Calculated properties

At the r2SCAN meta-GGA level, the (101) surface plane of SmPt3Ge in P4/nmm shows a surface formation energy of 1.32 J m⁻².
At the r2SCAN meta-GGA level, Zr2Rh3Cu4 in C2/m shows an average volume per atom of 14.4 Å3/atom.
At the r2SCAN+rVV10 level, PrCoSi in P4/nmm shows a maximum phonon frequency of 367 cm-1, a mean phonon frequency of 210 cm-1, a Debye temperature from the mean lattice vibrational frequency of 403 K, a max. phononic bandgap width of 77 cm-1, a vibrational energy at 0 K of 39.1 meV per atom and a c_v at 298 K of 0.297 J g⁻¹ K⁻¹.
At the r2SCAN+rVV10 level, IrAg2CuAl4 in P3m1 shows a density of states within about 0.4 eV of the Fermi energy of 0.233 states/eV per atom.
At the r2SCAN+rVV10 level, Ag3Te2 in P-421m shows a computed bandgap energy of 0.00 eV.
At the HSE06 hybrid DFT level, CuHgInTe3 in Cm shows an average volume per atom of 32.1 Å3/atom.
According to HSE06 hybrid DFT, Ti2HfCN2 in Imm2 has an enthalpy of formation of -1.56 eV per atom.
At the r2SCAN meta-GGA level, Y3ZnAl3 in C2/m shows a stiffness coefficient c11 of 138 GPa, a stiffness coefficient c12 of 42.0 GPa, a stiffness coefficient c13 of 32.2 GPa, a stiffness coefficient c22 of 119 GPa, a stiffness coefficient c23 of 49.1 GPa and a stiffness coefficient c33 of 126 GPa.
At the RPBE level, dimorphite (As4S3) in Pnma (remark: it relaxed far from the starting structure) shows a length of lattice vector a of 11.105 Å, a lattice constant b of 11.091 Å and a unit-cell parameter c of 11.707 Å. Experimentally, As4S3 (Pnma) has a = 11.21, b = 9.9, c = 6.58 Å (diffraction, on the paper's own axes).
At the r2SCAN+U shifted to the HSE06 gap level, FrNiP3O9 in R32 shows a refractive index extrapolated to infinite wavelength of 1.56, a high-frequency dielectric constant of 2.44, a refractive index at 589 nm of 1.57, an optical birefringence (λ → ∞) of 0.020, a birefringence at 589 nm of 0.021 and an Abbe number V_d of 73.
According to r2SCAN meta-GGA, Zr2Ni2AlSb in I-42d has a longitudinal piezoelectric e constant maximised over direction of 0.25 C/m², a maximum longitudinal piezoelectric strain constant of 1.7 pC/N, a highest shear-mode piezoelectric charge coefficient of 3.0 pC/N, an absolute value of the hydrostatic piezoelectric charge coefficient of 0.0 pC/N, a longitudinal g_max of 7.2 mV m/N and a (k_t²)_max of 0.1 %.
At the r2SCAN+rVV10 level, Na3ZnF6 in P21/c shows a Wulff shape elongation of 1.01, a Wulff shape flatness of 1.068, a dominant facet family's share of the equilibrium crystal shape (ECS) area of 25 %, a Wulff-averaged surface energy of 0.55 J m⁻², a formation energy at a particle size of 5 nm of -2.556 eV per atom and an ECS sphericity of 0.94.
According to evGW0@r2SCAN, CsLiI2 in P4/nmm (-1.5% uniaxial deformation along [001]) has a computed bandgap energy of 5.99 eV.
At the r2SCAN+rVV10 level, the 121Sb Mössbauer spectrum of Ca3Zn2Sb4 in C2/m shows a mean isomer shift δ with respect to InSb of 0.19 mm/s.
According to r2SCAN+U, CuZnPdO4 in Imma has a closest Cu–O contact distance of 1.97 Å, a closest Zn–O contact distance of 1.97 Å and a closest Pd–O contact distance of 2.01 Å.
According to r2SCAN meta-GGA, Ba3Pd2Zn9 in Immm has a partial DOS of Ba 5d states at E_F per eV and Ba atom of 0.66, a partial DOS of Pd 4d states at E_F per eV and Pd atom of 0.17 and a partial DOS of Zn 3d states at E_F per eV and Zn atom of 0.006.
According to r2SCAN+U, BaSr2Mn2Si4O14 in C2 has a principal EFG component V_zz at the Ba site of 8.04 ×10²¹ V/m², an EFG asymmetry parameter η at the Ba site of 0.44, a magnitude of the Ba quadrupole coupling constant of 45.9 MHz, a highest ν_NQR(Ba) of 23.6 MHz, a principal EFG component V_zz at the Sr site of -5.86 ×10²¹ V/m² and an EFG asymmetry parameter η at the Sr site of 0.41.
At the r2SCAN+rVV10 level, TlIn2UBr8 in P2/m shows a density of states at the Fermi level with spin-orbit coupling of 0.39 per eV per atom.
At the DFT-LDA level, La8GeSe4S3 in R-3m shows an elastic constant C33 of 114.5 GPa, an elastic constant C44 of 68.73 GPa and an isotropic Poisson ratio (VRH) of 0.286.
At the r2SCAN+rVV10 level, a-Si46Se54 (remark: a learned potential made the glass) shows a density ρ of 3.222 g/cm3, a modulus of elasticity of 28.066 GPa, a mean coordination of 2.923, an average bond distance of 2.316 Å and a formation energy relative to the pure elements of -0.272 eV per atom.
At the DFT (PBEsol) level, V4IrNi3 in R-3m shows a computed bandgap energy of 0.00 eV.
According to r2SCAN meta-GGA, the (010) surface plane of FeCo6 in C2/m has a work function of 4.87 eV.
According to r2SCAN meta-GGA, YSn3 in Amm2 has a partial DOS of Y 4d states at E_F per eV and Y atom of 0.56, a partial DOS of Sn 5s states at E_F per eV and Sn atom of 0.046 and a partial DOS of Sn 5p states at E_F per eV and Sn atom of 0.34.
At the r2SCAN meta-GGA level, Sr4CdTl3 in I4/mmm shows a density of states at the Fermi level with spin-orbit coupling of 0.66 per eV per atom.